Calculated properties

Task: estimate the PBEsol result for tetragonal intermetallic NbRuRhGa [P4mm].
Answer: direction-averaged ρλ 10.58 10⁻¹⁶ Ω m², ρ_0λ within the basal plane 9.911 10⁻¹⁶ Ω m², ρλ along the c-axis 12.21 10⁻¹⁶ Ω m², ν (Hill average) 0.349, polycrystalline longitudinal elastic wave velocity v_l 5.645 km/s and v_t (polycrystal) 2.717 km/s

Task: estimate the r²SCAN result for cubic intermetallic ScAg2Al [Fm-3m].
Answer: volume 17.7 Å3/atom
Experimentally, it has a volume of 17.68 Å³/atom (diffraction).

Task: estimate the r²SCAN result for monoclinic MgSiO3 [C2/m] (+3% biaxial strain in the (100) plane, other dimensions held).
Answer: calculated band gap E_g 5.01 eV
Measurements on unstrained MgSiO3 (enstatite, Pbca) find a band gap of 8.8 eV (300 K, normal-incidence specular reflectance).

Q: What does PBEsol give for rhombohedral tantalum vanadium tungsten carbide (TaVWC2) [R3m]?
A: The lowest ω_opt(Γ) (< 0 if imaginary) is 99.89 cm⁻¹, the 300 K lattice-scattering resistivity in the basal plane is 40.51 uOhm cm, the c-axis electron-phonon resistivity at 300 K is 24.66 uOhm cm, the electron-phonon coupling constant λ is 0.929 and the electronic MFP λ_e (T = 300 K) is 2.617 nm.